| crystal | space group | system | theory | result | measured |
|---|---|---|---|---|---|
| Cu2MgSe2 | #166 | - | HSE | computed direct gap Eg^dir 1.39 eV; computed band gap including spin-orbit coupling 1.30 eV | - |
| CaScAu4Ga2 | #166 | - | r²SCAN | bare Drude plasma energy 5.68 eV; lowest of the three principal unscreened plasma energies 4.57 eV; position of the lowest plasmon resonance 12.41 eV; quasi-static Q_LSPR (−ε1/ε2) at 633 nm 1.1; total solar absorptance of an opaque surface 28 %; luminous transmittance T_lum for a 10 nm thin film 36 % | - |
| Ba2Bi2S5 | C2/m | (100) surface, 11.8 Å film | r²SCAN | E_surf 0.27 J m⁻² | - |
| ordered Mg4.5Cd0.5In | #164 | - | r²SCAN | calculated density 3.522 g/cm3; avg. NN distance rNN 3.122 Å; lattice constant a 6.259 Å; c-axis lattice parameter 7.794 Å; average distance from the Mg site to its 12 nearest neighbors 3.147 Å | - |
| MoGeSi | #43 | - | HSE | E_form -0.23 eV atom⁻¹ | - |
| Sc4Ru2RhIn | R-3m | - | r²SCAN | average volume per atom 17.7 Å^3/atom | - |
| massicot (lead monoxide) | - | uniaxial strain ∥ [010]: +2% | DD-RSH-CAM | computed direct band gap 3.637 eV; median ħω of optical transitions 6.413 eV | unstrained PbO (P4/nmm): smallest direct gap 2.84 eV (300 K, optical absorption) |
| SrGa2Te4 | #66 | - | HSE06 + spin-orbit coupling | intrinsic electrical conductivity in the a direction divided by the relaxation time at 600 K 0.0012 ×10¹⁸ per Ω m s; intrinsic electrical conductivity in the a direction divided by the relaxation time at 900 K 0.033 ×10¹⁸ per Ω m s; relaxation-time-normalized electrical conductivity of the undoped crystal parallel to the b axis at 600 K 0.00077 ×10¹⁸ per Ω m s; relaxation-time-normalized electrical conductivity of the undoped crystal parallel to the b axis at 900 K 0.024 ×10¹⁸ per Ω m s; intrinsic c-axis conductivity normalised by the relaxation time τ at 600 K 0.00072 ×10¹⁸ per Ω m s; intrinsic c-axis conductivity normalised by the relaxation time τ at 900 K 0.023 ×10¹⁸ per Ω m s | - |